Computed values

With r2SCAN+rVV10, we obtain for C$_7$H$_6$N$_4$NiS$_2$ (space group P2$_1$/c) an elastic constant C$_{44}$ of 4.2 GPa, an elastic constant C$_{55}$ of 5.7 GPa, an elastic constant C$_{66}$ of 1.3 GPa, an elastic constant C$_{15}$ of -0.2 GPa, an elastic constant C$_{25}$ of -1.0 GPa and an elastic constant C$_{35}$ of -1.3 GPa. Calculations on Ag2Be2F7 (space group C2/m) with r2SCAN yield a computed energy gap of 0.3 eV. With HSE06, we obtain for MnFeSnSb$_2$(PO$_4$)$_6$ (space group R3) (carriers: electrons) (remark: without spin-orbit coupling) a minimum vertical separation between the two lowest conduction bands near the CBM (HSE06, up to 5 eV) of 0.87 eV. Calculations on Cu2CdSiTe2Se2 (space group C2) (temperature: 300, mass of: Cd, mass: 200.6) with Boltzmann equation in r2SCAN+rVV10, with Cd's mass set to 200.6 yield a r2SCAN Boltzmann-transport lattice thermal conductivity κ$_{lat}$ at 300 K, averaged over x, y and z, with the mass of one element artificially changed of 2.90 W m-1 K-1, a largest eigenvalue of κ$_{lat}$ (r2SCAN, phonon BTE, T = 300 K, one element's mass altered) of 3.17 W m-1 K-1, a κ$_{lat}$ along the lowest-conductivity axis (T = 300 K, BTE, r²SCAN, mass of one atomic species changed) of 2.41 W m-1 K-1, a lattice thermal conductivity anisotropy κ$_{max}$/κ$_{min}$ at 300 K with one element's mass changed (BTE, r2SCAN) of 1.31, a κ$_{lat}$ (avg., isotopically pure, 300 K, r2SCAN-BTE, mass of one element modified) of 2.93 W m-1 K-1 and an average phonon linewidth-to-frequency ratio at 300 K from the r2SCAN Boltzmann transport equation with the mass of one element modified of 2.52 %. Calculations on Sr at infinite dilution in L12 Ni$_3$Pt (space group Pm-3m) with r2SCAN (remark: it replaces Ni; with a chemical potential of -0.05 eV for the replaced atom) yield a heat of solution ΔH$_{sol}$ from the pure element of 2.54 eV. Calculations on antisite indium on the bismuth sublattice (InBi) in Bi$_3$InMo$_2$O$_{12}$ (space group C2/c) (site 4e at 0 0.16 0.25, in the growth that favours it most) with r2SCAN with HSE06 band edges yield a formation energy at the VBM for charge state -1 of 4.27 eV and a formation energy at the VBM for charge state -2 of 7.59 eV. Calculations on C$_{18}$H$_{34}$N$_4$O$_6$ (space group P-1) with r2SCAN+rVV10 yield a hull distance of 85 meV atom⁻¹, a cohesion energy of 4.48 eV/atom and a crystal density of 1.36 g/cc. With BSE on r2SCAN, we obtain for Ca$_2$(O$_2$)F$_2$ (space group P-1) an O K-edge linear dichroism of 16.47 Mb and a redshift of the first oxygen K-edge peak from the conduction band onset by the Bethe-Salpeter equation of 5.3 eV. Calculations on 9R perovskite barium metasilicate (-0.75% biaxial strain in the (0001) plane) with TM yield a conduction-band effective mass of 0.42 mₑ. Calculations on MnVB6 (space group Cm) with PBEsol+DMFT yield a computed energy gap of 0.0 eV. Calculations on a-Sr$_{0.7}$Si$_{0.3}$O$_{1.3}$ in contact with GaN with r2SCAN with hybrid band edges (remark: a learned potential made the glass) yield a valence band offset of GaN with respect to Sr$_{0.7}$Si$_{0.3}$O$_{1.3}$ of 0.637 eV. With r2SCAN+rVV10, we obtain for C$_{10}$H$_9$NO$_6$Zn (space group P-1) a conduction-band effective mass of 4.90 mₑ. With r2SCAN+rVV10 with HSE06 band edges, we obtain for α-BaCu$_2$S$_2$(100) with an orthorhombic YF$_3$(010) overlayer a valence band offset of YF$_3$ with respect to BaCu$_2$S$_2$ of -7.24 eV and a conduction band offset of YF$_3$ with respect to BaCu$_2$S$_2$ of 1.04 eV. Calculations on ZrMoO$_5$ (space group C2/c) with r2SCAN yield an energy separation ΔE to the next valence band of 0.42 eV. Calculations on Cs$_2$BiGaBr$_6$ (space group I4/m) with r2SCAN+rVV10 yield an electric field gradient V$_{zz}$ at Cs of -1.47 ×10²¹ V/m², a cesium electric field gradient (EFG) asymmetry parameter of 0.00, an absolute value of the nuclear quadrupole coupling constant of cesium of 0.122 MHz, a highest zero-field quadrupole resonance frequency of the Cs nuclei of 0.026 MHz, an electric field gradient V$_{zz}$ at Bi of -0.39 ×10²¹ V/m² and a bismuth electric field gradient (EFG) asymmetry parameter of 0.00. Calculations on the (100) facet of Cu$_2$CdGeTe$_2$S$_2$ (space group C2) with HSE06, as a correction to r2SCAN+rVV10 yield an E$_{vac}$ − E$_{VBM}$ (HSE06) of 5.07 eV and a surface hybrid-functional (HSE06) electron affinity at the most stable facet of 3.98 eV. With r2SCAN, we obtain for Ca$_2$Rh$_4$AgSb$_3$ (space group P-4m2) a computed energy gap of 0.0 eV. With r2SCAN+rVV10, we obtain for BaSnN$_2$ (space group R-3m) a crystal density of 7.49 g/cc, an energy relative to the most stable decomposition products of 262 meV atom⁻¹ and a cohesion energy of 4.13 eV/atom. Calculations on lithium at the beryllium position (LiBe) in Be$_2$TeS (space group I-42d) with r2SCAN with HSE06 band edges (remark: further charges may be stable) yield a number of unpaired electrons in the 0 charge state of 1 and a number of unpaired electrons in the -1 charge state of 0.00. Calculations on Ca3Pt5Zn6 (space group Pmmn) with r2SCAN yield a plasma energy of 3.98 eV, an rms Fermi velocity ⟨v_F²⟩^(1/2) of 5.54 ×10⁵ m/s, a bulk resistivity × electron mean free path of 19.0 ×10⁻¹⁶ Ω m², a minimum unscreened plasma frequency of 2.87 eV, a maximum plasma energy ħω_p of 5.04 eV and a resistivity scaling figure of merit ρλ for the best axis of 11.6 ×10⁻¹⁶ Ω m². Calculations on the rhombohedral NaTlO$_2$(10-14)/orthorhombic RuSb$_2$(101) interface with r2SCAN+rVV10 yield an ideal work of separation (W$_{sep}$) of 1.29 J/m², a shortest distance across the interface of 2.06 angstrom and an interface dipole barrier of -0.861 eV. Calculations on CaC$_2$N$_2$Se$_2$ (space group C2/c) with HSE06+BSE yield an E$_B$ of the lowest-lying direct exciton of 1.018 eV and a BSE refractive index at 589 nm of 2.192. Calculations on Cs$_2$ZnTiO$_4$ (space group I-4) with r2SCAN yield a shear modulus of 18 GPa and a Young's modulus (Y) of 49 GPa. Calculations on NaPt$_3$O$_4$ (space group Pm-3n) with r2SCAN yield an ε$_1$ at 633 nm of 4.9 and an imaginary part of the relative permittivity at 633 nm of 6.3. With r2SCAN, we obtain for wurtzite-stannite copper cadmium germanium sulfide an implicit (volume expansion) part of the temperature derivative of the energy gap at 300 K of -0.12 meV/K, a band gap shift due to zero-point lattice expansion of -28 meV and a ΔE$_g$(300 K) from thermal expansion (incl. zero-point) of -49 meV. With HSE06, we obtain for C$_{11}$H$_{13}$CuN$_5$O$_4$ (space group P-1) a largest magnitude of the magnetisation integrated over one Cu-centred atomic sphere of 0.76 Bohr magnetons. Calculations on Mn$_2$AuSe$_4$ (space group Fd-3m) with HSE06 yield a computed single-spin-channel band gap of 1.07 eV. When unstrained S (Fddd) is measured, the volume is 25.76 Å³/atom (298 K, diffraction). Calculations on sulfur (space group P3$_2$21) (-0.75% uniaxial strain along [0001]) with rVV10 (remark: doubtful: it relaxed to a cell whose proportions differ from the given one's by over 8%) yield a volume per atom of 24 Å³ per atom. With r2SCAN, we obtain for BaMg$_5$Zn$_2$ (space group Immm) an elastic constant C$_{44}$ of 13.0 GPa, an elastic constant C$_{55}$ of 31.4 GPa and an elastic constant C$_{66}$ of 35.6 GPa. With r2SCAN, we obtain for RbGaSi₃O₈ (space group P1̄, triclinic) a B of 48.7 GPa. With r2SCAN+U+rVV10, we obtain for MgV$_8$O$_{20}$ (space group Pm) a plasma energy of 0.56 eV, an rms Fermi velocity ⟨v_F²⟩^(1/2) of 1.05 ×10⁵ m/s, a bulk resistivity × electron mean free path of 179 ×10⁻¹⁶ Ω m², a minimum unscreened plasma frequency of 0.01 eV, a maximum plasma energy ħω_p of 0.97 eV and a resistivity scaling figure of merit ρλ for the best axis of 60.7 ×10⁻¹⁶ Ω m². Calculations on LaYF6 (space group P42/m) with r2SCAN yield a formation energy per atom of -4.4 eV/atom.